Q: What does r2SCAN+U give for cubic IrNiBa2O6 in Fm-3m?
A: The saturation magnetisation μ_0M_s is 0.00 T and the magnetic energy difference ΔE = E_other − E_FM (lowest-energy other order) is -2 meV per magnetic atom.

Task: estimate the RPBE against the same mixture result for rhombohedral Zn2Li5Cs2Cl11 in R3 (compare: mixture).
Answer: E_RPBE(compound) − E_RPBE(competing-phase mixture) -7 meV per atom

Task: estimate the r2SCAN+rVV10 result for tetragonal SnHgLi2Se4 in I-42m.
Answer: mass density 5.23 g/cm3, energy relative to competing phases -12 meV per atom and cohesion energy 3.07 eV atom⁻¹
In experiments on SnHgLi2Se4 (Pmn21), the density is 5.219 g/cm³ (single crystal, calculated from X-ray cell).

Task: estimate the DFT (r2SCAN) result for cubic Co8N in Fm-3m.
Answer: cell volume per atom 10.2 Å³ per atom

Q: What does r2SCAN+U give for rhombohedral InFeO3 in R3m?
A: The largest site-resolved magnetic moment is 3.83 μB, the saturation magnetisation μ_0M_s is 0.00 T and the magnetic energy difference ΔE = E_other − E_FM (lowest-energy other order) is -197.7 meV per magnetic atom.

Q: What does DFT-PBEsol give for δ-Ni2Al3?
A: The density of states within about 0.2 eV of the Fermi energy is 0.260 states/eV per atom, the direction-averaged Drude plasma frequency is 5.402 eV, the ħω_p,ab is 5.777 eV, the Drude ħω_p (c-axis component) is 4.559 eV, the product of resistivity and electron mean free path, averaged over directions is 13.28 10⁻¹⁶ Ω m² and the product of resistivity and electron mean free path in the ab plane is 11.67 10⁻¹⁶ Ω m².

Q: What does DFT (r2SCAN) give for L12 Al3Zr?
A: The cell volume per atom is 17.1 Å³ per atom.
Experimentally, Al3Zr (I4/mmm) has a volume of 17.34 Å³/atom (diffraction).

Q: What does DFT-PBEsol give for orthorhombic InLiCO4 in Pnma?
A: The computed minimum direct band gap is 3.14 eV.

Task: estimate the PBE+D3(BJ) result for a 2D form of rhombohedral Hg2PBr in R3m (3-layer slab).
Answer: cleavage energy E_cl 0.34 J m-2

Q: What does r2SCAN+rVV10 give for BaSrAg2 in P4/nmm?
A: The computed bandgap is 0.00 eV.

Task: estimate the PW91 result for NaTl-type GaLi (remark: doubtful).
Answer: density of states within about 0.2 eV of the Fermi energy 0.144 states/eV per atom

Q: What does DFT-PBEsol give for B1 TaC (pressure: 5 GPa)?
A: The cell volume per atom is 10.8 Å³ per atom.
In the lab, TaC (Fm-3m) at ambient pressure shows a volume of 11.04 Å³/atom (diffraction).